First-principles data

hexagonal KZnAs (space group P6_3/mmc, no. 194), +1.5% uniaxial strain along [0001]
functional: PBEsol
lowest optical phonon at the zone centre (negative if imaginary): 41.63 cm⁻¹
mean lattice thermal conductivity at 300 K: 2.802 W/(m K)
lattice thermal conductivity across the c axis at 300 K: 3.710 W/(m K)
lattice thermal conductivity along the c axis at 300 K: 0.985 W/(m K)
mean lattice thermal conductivity at 300 K with a single isotope of each element: 2.832 W/(m K)

Cs3InSn4 (space group Pmn21)
functional: r2SCAN
volume: 49.1 Å³ per atom

CuSc2O4 (space group I4/mmm)
functional: r²SCAN linear response, Monte Carlo
Néel temperature by linear response: 275 K

Cs4PtH4 (space group I4/mmm)
functional: r²SCAN+rVV10
formation energy: -0.34 eV per atom

tetragonal AgPt (space group P4/mmm, no. 123)
functional: PBEsol
volume: 15.7 Å³ per atom

tetragonal LiB3O4F2 (space group P-4, no. 81)
functional: rev-vdW-DF2
formation energy: -2.52 eV per atom

rhombohedral Ni2Al5 (space group R-3m, no. 166)
functional: MACE-MPA-0 (machine-learned potential)
lowest optical phonon at the zone centre (negative if imaginary): 55.78 cm⁻¹

orthorhombic OsSbP (space group Pmn2_1, no. 31)
functional: HSE06
calculated band gap: 0.87 eV

ZnIn2Se4 (space group I-4), +2.25% biaxial strain in the (001) plane
functional: r2SCAN
energy relative to the unstrained cell: 4.163 meV/atom
mean in-plane stress, positive in tension: 1.040 GPa

cubic ordered BaZr0.5Ti0.5O3 (space group Fm-3m, no. 225), +4.5% biaxial strain in the (001) plane
functional: HSE06
calculated band gap: 3.42 eV
observed: unstrained BaZr0.5Ti0.5O3 (alloy, Pm-3m): band gap 3.3 eV (diffuse reflectance)

M-yttrium tantalate (space group C2/c, no. 15)
functional: PBEsol
calculated band gap: 3.99 eV
observed: optical gap 5.0 eV (single crystal, absorption edge from Tauc plots of polarized transmittance)

Ti3Ni3GaSi2 (space group P-62m), temperature: 1200
functional: PET-MAD, by classical dynamics at 300 K
linear thermal expansion at 300 K in dynamics under a universal potential: 9.9 10⁻⁶/K